As measured, ZnTe (P63mc) has a band gap of 2.3 eV (nanostructure, micro-photoluminescence of single nanowires at room temperature). Within HSE06@PBE, hexagonal zinc telluride (P6_3mc, No. 186) is found to have a theoretical band gap of 2.27 eV.

AgCuSn2 (P-3m1, No. 164) was studied in SevenNet-0 (machine-learned potential) (remark: without LO-TO splitting), where its highest zone-center phonon frequency equals 170 cm⁻¹.

When unstrained TaO2F (Pm-3m) is measured, the optical gap is 4.1 eV (powder, diffuse reflectance). Within HSE06@PBE, TaO2F (tantalum dioxyfluoride) (P4/mmm, No. 123) (+0.75% uniaxial strain parallel to [110]) is found to have a theoretical smallest direct gap of 4.321 eV.

Within r²SCAN+rVV10, CsFeSbAs (I4/mmm, No. 139) is found to have a volume of 29.9 Å³ per atom.